{"compound": "Zn5Cu6Mg", "space_group": "P-3m1", "method": "first-order quasi-harmonic phonons in HSE06 (with r²SCAN's k-mesh correction)", "mean linear thermal expansivity αV/3 at 300 K from HSE06 [10⁻⁶/K]": 22.1, "average Grüneisen parameter at 300 K (HSE06)": 2.18, "thermal pressure coefficient γV at 300 K calculated with HSE06 [MPa/K]": 6.46, "HSE06 bulk modulus (Reuss average) at 300 K [GPa]": 90.8, "Cp(300 K) from HSE06 [J/(mol K)]": 300, "V(300 K) from first-order QHA with HSE06 [Å³ per atom]": 13.67}
{"compound": "ordered MgSiAs1.5P0.5", "space_group": "C2", "method": "first-order quasi-harmonic phonons in HSE06 (with r²SCAN's k-mesh correction)", "mean linear thermal expansivity αV/3 at 300 K from HSE06 [10⁻⁶/K]": 4.2, "average linear CTE (300–1000 K, HSE06) [10⁻⁶/K]": 5.0, "average Grüneisen parameter at 300 K (HSE06)": 0.53, "thermal pressure coefficient γV at 300 K calculated with HSE06 [MPa/K]": 0.84, "HSE06 bulk modulus (Reuss average) at 300 K [GPa]": 66.8, "Cp(300 K) from HSE06 [J/(mol K)]": 87.2}
{"compound": "alpha-Ga2O3", "space_group": "R-3c", "expt.": "linear thermal expansion coefficient = 11 10⁻⁶/K (α (corundum), powder, along c), bulk modulus = 220 GPa (powder, synchrotron X-ray diffraction in a diamond-anvil cell); Ga2O3 (C2/m): heat capacity = 92.1 J/(mol K) (298.15 K, evaluated compilation)", "method": "first-order quasi-harmonic phonons in HSE06 (with r²SCAN's k-mesh correction)", "mean linear thermal expansivity αV/3 at 300 K from HSE06 [10⁻⁶/K]": 7.0, "average linear CTE (300–1000 K, HSE06) [10⁻⁶/K]": 8.6, "average Grüneisen parameter at 300 K (HSE06)": 1.52, "thermal pressure coefficient γV at 300 K calculated with HSE06 [MPa/K]": 4.82, "HSE06 bulk modulus (Reuss average) at 300 K [GPa]": 225.9, "Cp(300 K) from HSE06 [J/(mol K)]": 94.0}
{"compound": "Ga2BP3N8", "space_group": "R3", "method": "first-order quasi-harmonic phonons in HSE06 (with r²SCAN's k-mesh correction)", "mean linear thermal expansivity αV/3 at 300 K from HSE06 [10⁻⁶/K]": 1.9, "average linear CTE (300–1000 K, HSE06) [10⁻⁶/K]": 3.5, "average Grüneisen parameter at 300 K (HSE06)": 0.60, "thermal pressure coefficient γV at 300 K calculated with HSE06 [MPa/K]": 1.35, "HSE06 bulk modulus (Reuss average) at 300 K [GPa]": 239.7, "Cp(300 K) from HSE06 [J/(mol K)]": 190}
{"compound": "SrLa2Si6ON10", "space_group": "P4bm", "method": "first-order quasi-harmonic phonons in HSE06 (with r²SCAN's k-mesh correction)", "mean linear thermal expansivity αV/3 at 300 K from HSE06 [10⁻⁶/K]": 3.5, "average linear CTE (300–1000 K, HSE06) [10⁻⁶/K]": 4.9, "average Grüneisen parameter at 300 K (HSE06)": 0.75, "thermal pressure coefficient γV at 300 K calculated with HSE06 [MPa/K]": 1.55, "HSE06 bulk modulus (Reuss average) at 300 K [GPa]": 145.2, "Cp(300 K) from HSE06 [J/(mol K)]": 316}
{"compound": "Mg4P6ON12", "space_group": "I-43m", "method": "first-order quasi-harmonic phonons in HSE06 (with r²SCAN's k-mesh correction)", "mean linear thermal expansivity αV/3 at 300 K from HSE06 [10⁻⁶/K]": 3.3, "average linear CTE (300–1000 K, HSE06) [10⁻⁶/K]": 4.9, "average Grüneisen parameter at 300 K (HSE06)": 0.73, "thermal pressure coefficient γV at 300 K calculated with HSE06 [MPa/K]": 1.50, "HSE06 bulk modulus (Reuss average) at 300 K [GPa]": 151.3, "Cp(300 K) from HSE06 [J/(mol K)]": 329}
{"compound": "ordered Ga0.75Al0.25N", "space_group": "Pm", "method": "first-order quasi-harmonic phonons in HSE06 (with r²SCAN's k-mesh correction)", "mean linear thermal expansivity αV/3 at 300 K from HSE06 [10⁻⁶/K]": 3.5, "average linear CTE (300–1000 K, HSE06) [10⁻⁶/K]": 5.1, "average Grüneisen parameter at 300 K (HSE06)": 0.83, "thermal pressure coefficient γV at 300 K calculated with HSE06 [MPa/K]": 2.08, "HSE06 bulk modulus (Reuss average) at 300 K [GPa]": 196.9, "Cp(300 K) from HSE06 [J/(mol K)]": 33.8}
{"compound": "ordered Hf1.5Zr0.5NbAl", "space_group": "Pm", "method": "first-order quasi-harmonic phonons in HSE06 (with r²SCAN's k-mesh correction)", "mean linear thermal expansivity αV/3 at 300 K from HSE06 [10⁻⁶/K]": 8.0, "average linear CTE (300–1000 K, HSE06) [10⁻⁶/K]": 8.5, "average Grüneisen parameter at 300 K (HSE06)": 1.45, "thermal pressure coefficient γV at 300 K calculated with HSE06 [MPa/K]": 2.96, "HSE06 bulk modulus (Reuss average) at 300 K [GPa]": 120.9, "Cp(300 K) from HSE06 [J/(mol K)]": 97.2}
{"compound": "Sr6Mg23", "space_group": "Fm-3m", "expt.": "volume = 28.60 Å³/atom (diffraction)", "method": "first-order quasi-harmonic phonons in HSE06 (with r²SCAN's k-mesh correction)", "mean linear thermal expansivity αV/3 at 300 K from HSE06 [10⁻⁶/K]": 22.3, "average Grüneisen parameter at 300 K (HSE06)": 1.34, "thermal pressure coefficient γV at 300 K calculated with HSE06 [MPa/K]": 1.85, "HSE06 bulk modulus (Reuss average) at 300 K [GPa]": 26.3, "Cp(300 K) from HSE06 [J/(mol K)]": 719, "V(300 K) from first-order QHA with HSE06 [Å³ per atom]": 29.41}
{"compound": "CoYC2", "space_group": "Amm2", "method": "first-order quasi-harmonic phonons in HSE06 (with r²SCAN's k-mesh correction)", "mean linear thermal expansivity αV/3 at 300 K from HSE06 [10⁻⁶/K]": 7.1, "average linear CTE (300–1000 K, HSE06) [10⁻⁶/K]": 8.4, "average Grüneisen parameter at 300 K (HSE06)": 1.41, "thermal pressure coefficient γV at 300 K calculated with HSE06 [MPa/K]": 3.60, "HSE06 bulk modulus (Reuss average) at 300 K [GPa]": 165.9, "Cp(300 K) from HSE06 [J/(mol K)]": 73.6}
{"compound": "calcite-type ScBO3", "space_group": "R-3c", "expt.": "linear thermal expansion coefficient = 9.72 10⁻⁶/K (calcite type, along c, 298 K), bulk modulus = 166 GPa (synchrotron powder XRD in a diamond anvil cell at room temperature)", "method": "first-order quasi-harmonic phonons in HSE06 (with r²SCAN's k-mesh correction)", "mean linear thermal expansivity αV/3 at 300 K from HSE06 [10⁻⁶/K]": 5.1, "average linear CTE (300–1000 K, HSE06) [10⁻⁶/K]": 6.5, "average Grüneisen parameter at 300 K (HSE06)": 0.98, "thermal pressure coefficient γV at 300 K calculated with HSE06 [MPa/K]": 2.52, "HSE06 bulk modulus (Reuss average) at 300 K [GPa]": 163.5, "Cp(300 K) from HSE06 [J/(mol K)]": 78.5}
{"compound": "TiNiB", "space_group": "Cmcm", "method": "first-order quasi-harmonic phonons in HSE06 (with r²SCAN's k-mesh correction)", "mean linear thermal expansivity αV/3 at 300 K from HSE06 [10⁻⁶/K]": 8.0, "average linear CTE (300–1000 K, HSE06) [10⁻⁶/K]": 9.2, "average Grüneisen parameter at 300 K (HSE06)": 1.65, "thermal pressure coefficient γV at 300 K calculated with HSE06 [MPa/K]": 5.14, "HSE06 bulk modulus (Reuss average) at 300 K [GPa]": 212.1, "Cp(300 K) from HSE06 [J/(mol K)]": 59.4}
{"compound": "coesite (silicon(IV) oxide) (SiO2)", "expt.": "Grüneisen parameter = 0.412 (coesite, 298 K), bulk modulus = 96 GPa (coesite, 300 K), heat capacity = 45.35 J/(mol K) (coesite, 298 K); SiO2 (amorphous, fused quartz fiber): linear thermal expansion coefficient = 0.54 10⁻⁶/K", "method": "first-order quasi-harmonic phonons in HSE06 (with r²SCAN's k-mesh correction)", "mean linear thermal expansivity αV/3 at 300 K from HSE06 [10⁻⁶/K]": 0.1, "average linear CTE (300–1000 K, HSE06) [10⁻⁶/K]": 1.4, "average Grüneisen parameter at 300 K (HSE06)": 0.010, "thermal pressure coefficient γV at 300 K calculated with HSE06 [MPa/K]": 0.02, "HSE06 bulk modulus (Reuss average) at 300 K [GPa]": 107.7, "Cp(300 K) from HSE06 [J/(mol K)]": 44.1}
{"compound": "chalcopyrite-type CuPN2", "method": "first-order quasi-harmonic phonons in HSE06 (with r²SCAN's k-mesh correction)", "mean linear thermal expansivity αV/3 at 300 K from HSE06 [10⁻⁶/K]": 7.4, "average linear CTE (300–1000 K, HSE06) [10⁻⁶/K]": 8.9, "average Grüneisen parameter at 300 K (HSE06)": 1.68, "thermal pressure coefficient γV at 300 K calculated with HSE06 [MPa/K]": 4.55, "HSE06 bulk modulus (Reuss average) at 300 K [GPa]": 201.9, "Cp(300 K) from HSE06 [J/(mol K)]": 64.0}
{"compound": "orthorhombic perovskite lanthanum gallium oxide (LaGaO3)", "expt.": "linear thermal expansion coefficient = 9 10⁻⁶/K (303 to 773 K), bulk modulus = 165 GPa (second-order Birch-Murnaghan fit to published V-P data)", "method": "first-order quasi-harmonic phonons in HSE06 (with r²SCAN's k-mesh correction)", "mean linear thermal expansivity αV/3 at 300 K from HSE06 [10⁻⁶/K]": 7.4, "average linear CTE (300–1000 K, HSE06) [10⁻⁶/K]": 8.8, "average Grüneisen parameter at 300 K (HSE06)": 1.35, "thermal pressure coefficient γV at 300 K calculated with HSE06 [MPa/K]": 3.84, "HSE06 bulk modulus (Reuss average) at 300 K [GPa]": 169.6, "Cp(300 K) from HSE06 [J/(mol K)]": 102.5}
{"compound": "Ti2Si", "space_group": "I4/mcm", "method": "first-order quasi-harmonic phonons in HSE06 (with r²SCAN's k-mesh correction)", "mean linear thermal expansivity αV/3 at 300 K from HSE06 [10⁻⁶/K]": 7.4, "average linear CTE (300–1000 K, HSE06) [10⁻⁶/K]": 8.3, "average Grüneisen parameter at 300 K (HSE06)": 1.46, "thermal pressure coefficient γV at 300 K calculated with HSE06 [MPa/K]": 3.44, "HSE06 bulk modulus (Reuss average) at 300 K [GPa]": 152.5, "Cp(300 K) from HSE06 [J/(mol K)]": 65.7}